Computed values

[DFT (r2SCAN)] TaNbGe [No. 156]: formation enthalpy = 0.0 eV/atom
[r²SCAN+rVV10] LaAl(BO3)2 [C2], no spin: formation enthalpy = -3.1 eV/atom
[DFT-PBEsol] RuCuAl₂ [No. 123]: formation enthalpy = -0.5 eV/atom
[hybrid DFT (HSE06)] CdSiN₂ [No. 26]: formation enthalpy = -0.5 eV/atom
[DFT (r2SCAN)] Li5BCH2 [P-6m2]: formation enthalpy = -0.3 eV/atom
[DFT (r2SCAN)] BaVO₃F [No. 62]: formation enthalpy = -3.1 eV/atom
[r²SCAN+U] CrAsO₄ [No. 63]: formation enthalpy = -1.8 eV/atom; vs measured: CrAsO4 (phase not stated): formation enthalpy -1062.1 kJ/mol (298.15 K)
[r²SCAN+rVV10] NaFe₄S₄ [No. 8]: formation enthalpy = -0.6 eV/atom
[DFT-PBE] La2Ni5C3 [P4/mbm]: formation enthalpy = -0.3 eV/atom
[DFT (LDA)] SrZnSbF [P4/nmm]: formation enthalpy = -1.9 eV/atom
[DFT (r2SCAN)] KSiBO4 [I-4]: formation enthalpy = -2.7 eV/atom
[DFT (r2SCAN)] Pd₂Cu₅Sn [No. 123]: formation enthalpy = -0.1 eV/atom
[DFT (r2SCAN)] Li2ScP2 [P-3m1]: formation enthalpy = -1.0 eV/atom
[DFT (r2SCAN)] YTl [No. 123]: formation enthalpy = -0.5 eV/atom
[WC] Al3AsSb2 [P3m1] (remark: doubtful: it includes the strain energy of another functional's geometry): formation enthalpy = -0.2 eV/atom
[DFT (r2SCAN)] NaBe₂P₂ [No. 164]: formation enthalpy = -0.4 eV/atom
[hybrid DFT (HSE06)] RbTaO3 [R3m]: formation enthalpy = -2.6 eV/atom
[DFT (r2SCAN)] LiBO₂ [No. 167]: formation enthalpy = -2.4 eV/atom; vs measured: LiBO2 (P21/c): formation enthalpy -1032.2 kJ/mol (298.15 K)
[r²SCAN+rVV10] GeI₂ [No. 186]: formation enthalpy = -0.3 eV/atom; vs measured: GeI2 (P-3m1): formation enthalpy -92 kJ/mol (298 K)
[hybrid DFT (HSE06)] Sr2MnIF5 [Immm]: formation enthalpy = -3.3 eV/atom
[DFT (r2SCAN)] Zr₃Co₄Sn [No. 229]: formation enthalpy = -0.3 eV/atom
[WC] HfNbTi2O8 [Cmm2] (remark: doubtful: it includes the strain energy of another functional's geometry): formation enthalpy = -3.2 eV/atom
[DFT-PBE] ZrAlB₄ [No. 47]: formation enthalpy = -0.4 eV/atom
[DFT (r2SCAN)] Sr2CaAs2 [Cmc21]: formation enthalpy = -1.3 eV/atom
[DFT (r2SCAN)] Y2Cu15Al2 [R-3m]: formation enthalpy = -0.2 eV/atom
[r²SCAN+U] MnCrGeO₆ [No. 38]: formation enthalpy = -1.9 eV/atom
[r²SCAN+rVV10] Bi₂GeTe₄ [No. 164]: formation enthalpy = -0.2 eV/atom; vs measured: Bi2GeTe4 (alloy, R-3m): formation enthalpy -114 kJ/mol (quantitative DTA)
[DFT (r2SCAN)] LaIn₂ [No. 74], treated as non-magnetic: formation enthalpy = -0.7 eV/atom
[DFT-PBE] CsFeGeO₄ [No. 8]: formation enthalpy = -1.6 eV/atom
[DFT-PBE] RhAsO [Pca21]: formation enthalpy = -0.8 eV/atom
[DFT (r2SCAN)] EuBe₂(BO₃)₂ [No. 2]: formation enthalpy = -2.9 eV/atom
[DFT (LDA)] Al₄PAsSb₂ [No. 121] (remark: doubtful: it includes the strain energy of another functional's geometry): formation enthalpy = -0.3 eV/atom